{"compound": "SrZrO3", "space_group": "Pnma", "method": "r2SCAN meta-GGA", "bulk modulus [GPa]": 160, "expt.": "bulk modulus = 157 GPa (powder, quoted from McKnight et al. and Knight and Bull)"}
{"compound": "NiMnLaGe₂", "space_group": "#119", "method": "r2SCAN meta-GGA", "bulk modulus [GPa]": 100}
{"compound": "Fe₄Y₂Ba₆O₁₅", "space_group": "#13", "method": "r2SCAN+U", "bulk modulus [GPa]": 93}
{"compound": "Sn₃PtLa₃", "space_group": "#12", "method": "r2SCAN meta-GGA", "bulk modulus [GPa]": 69}